{"formula": "Cd2SnS3", "sg": "C2/m", "case": "C2/m order", "xc": "MACE-MPA-0 (machine-learned potential)", "volume [Å³ per atom]": 22}
{"formula": "Ga2In2As3Sb", "sg": "#156", "case": "at 1 GPa", "xc": "optB88-vdW", "volume [Å³ per atom]": 28}
{"formula": "InNi4", "sg": "Immm", "xc": "DFT (PBEsol)", "volume [Å³ per atom]": 12}
{"formula": "ordered SnSe0.75S0.25", "sg": "#5", "xc": "DFT (r2SCAN)", "volume [Å³ per atom]": 28}
{"formula": "HgC4N3H5Cl2", "sg": "#11", "xc": "r²SCAN+rVV10", "volume [Å³ per atom]": 12, "lab value": "volume = 12.69 Å³/atom (294 K, diffraction)"}
{"formula": "Hg2CdSTe2", "sg": "#156", "xc": "DFT (PBEsol)", "volume [Å³ per atom]": 31}
{"formula": "uranium vanadium oxide (UV2O6)", "sg": "#136", "xc": "r²SCAN+U", "volume [Å³ per atom]": 12}
{"formula": "intermetallic Gd2Ir3Al9", "sg": "#63", "xc": "DFT (r2SCAN)", "volume [Å³ per atom]": 17}
{"formula": "magnesium zinc sulfide (Mg2ZnS3)", "sg": "#9", "xc": "DFT (r2SCAN)", "volume [Å³ per atom]": 22}
{"formula": "cesium sodium cobalt iodide (CsNaCoI4)", "sg": "#11", "xc": "r²SCAN+U+rVV10", "volume [Å³ per atom]": 40}
{"formula": "manganese sulfide (MnS)", "sg": "#194", "xc": "r²SCAN+U", "volume [Å³ per atom]": 18, "lab value": "MnS (F-43m): volume = 21.95 Å³/atom (diffraction)"}
{"formula": "ordered Sn0.5Ge0.25Si0.25", "sg": "#12", "xc": "HISS", "volume [Å³ per atom]": 27}
{"formula": "lanthanum hafnium germanide (LaHfGe)", "sg": "#129", "xc": "DFT (PBEsol)", "volume [Å³ per atom]": 24}
{"formula": "C6H20Cl2N2O10", "sg": "C2/c", "case": "at 3 GPa", "xc": "rVV10", "volume [Å³ per atom]": 8, "lab value": "C6H20Cl2N2O10 (C2/c) at ambient pressure: volume = 8.63 Å³/atom (150 K, diffraction)"}
{"formula": "BeSiP2", "sg": "#33", "xc": "DFT (r2SCAN)", "volume [Å³ per atom]": 17}
{"formula": "tantalum zirconium germanide (Ta2ZrGe6)", "sg": "#21", "xc": "SevenNet-l3i5 (machine-learned potential)", "volume [Å³ per atom]": 17}
{"formula": "zirconium sulfide (Zr3S)", "sg": "#82", "xc": "DFT (r2SCAN)", "volume [Å³ per atom]": 19}
{"formula": "barium strontium iodide (Ba2SrI6)", "sg": "#189", "case": "-1.6% uniaxial strain along [11-20]", "xc": "hybrid DFT (HSE06)", "volume [Å³ per atom]": 41}
{"formula": "intermetallic HfNiAg", "sg": "#107", "xc": "AM05", "volume [Å³ per atom]": 16}
{"formula": "AgSe6Cl2", "sg": "P-1", "xc": "r²SCAN+rVV10", "volume [Å³ per atom]": 25}
{"formula": "vanadium gallium silicide (V6GaSi)", "sg": "#200", "xc": "DFT (r2SCAN)", "volume [Å³ per atom]": 13}
{"formula": "lithium gold arsenide (LiAuAs2)", "sg": "#12", "xc": "DFT (PBEsol)", "volume [Å³ per atom]": 20}
{"formula": "HgAt2O6", "sg": "P21", "xc": "DFT (r2SCAN)", "volume [Å³ per atom]": 15}
{"formula": "intermetallic Hf2GaBi3", "sg": "#115", "xc": "r²SCAN+SOC", "volume [Å³ per atom]": 24}
{"formula": "tugtupite (AlBeNa4Si4O12Cl)", "xc": "DFT (r2SCAN)", "volume [Å³ per atom]": 14, "lab value": "volume = 14.40 Å³/atom (293 K, diffraction)"}
{"formula": "cesium calcium tin chloride (Cs3Ca2SnCl9)", "sg": "#164", "xc": "r²SCAN+rVV10", "volume [Å³ per atom]": 32}
{"formula": "intermetallic Mn2CoSn", "sg": "#216", "case": "-1% biaxial strain in the (111) plane", "xc": "MS-PBEl", "volume [Å³ per atom]": 15}
{"formula": "iron scandium tantalum oxide (FeScTaO5)", "sg": "#14", "xc": "r²SCAN+U", "volume [Å³ per atom]": 11}
{"formula": "Ta2Nb3B6", "sg": "Cmmm", "xc": "DFT (r2SCAN)", "volume [Å³ per atom]": 11}
{"formula": "intermetallic Sc2PdCu2", "sg": "#127", "xc": "DFT (r2SCAN)", "volume [Å³ per atom]": 17}
{"formula": "ZnMgSeS", "sg": "#156", "xc": "DFT (r2SCAN)", "volume [Å³ per atom]": 23}
{"formula": "C14 Os2Tm", "xc": "DFT (r2SCAN)", "volume [Å³ per atom]": 17}